[lab-measured] CsGdZnTe3 (Cmcm, 24 atoms per cell, 153 K, X-ray diffraction): cell volume V = 863.5 Å³
[lab-measured] HfC (Fm-3m, Z = 4): cell volume V = 99.57 Å³
[lab-measured] C7H5N3O2 (P-1, Z = 2, 80 K, diffraction): cell volume V = 365.3 Å³
[lab-measured] KI (Fm-3m, Z = 4, single crystal): cell volume V = 352.6 Å³
[lab-measured] Co2SiO4 (spinel, Fd-3m, Z = 8, high-pressure phase): cell volume V = 539.4 Å³
[lab-measured] W5Si3 (I4/mcm, Z = 4): cell volume V = 458.2 Å³
[lab-measured] PtBiSe (P213, Z = 4): cell volume V = 264.6 Å³
[lab-measured] MoSi2 (MoSi2 type, I4/mmm, 6 atoms per cell): cell volume V = 80.91 Å³
[lab-measured] HoCu2Ge2 (CeAl2Ga2 type, I4/mmm, 10 atoms per cell): cell volume V = 166.2 Å³
[lab-measured] LiFeP2O7 (P21, 22 atoms per cell, diffraction): cell volume V = 253.2 Å³
[lab-measured] BPPb4O8 (P21/c, Z = 4, 296 K, diffraction): cell volume V = 849.6 Å³
[lab-measured] Ba2LaCu3O7 (Pmmm, 13 atoms per cell, X-ray powder diffraction): cell volume V = 180.8 Å³
[lab-measured] K2Mo6S6 (P63/m, 14 atoms per cell): cell volume V = 299.1 Å³
[lab-measured] CdCu2 (MgZn2 type (C14), P63/mmc, 12 atoms per cell): cell volume V = 170.2 Å³
[lab-measured] RbV3Se2O12 (P63, Z = 2, 293 K, diffraction): cell volume V = 505.8 Å³
[lab-measured] Ti (β, bcc, Im-3m, 2 atoms per cell): cell volume V = 36.26 Å³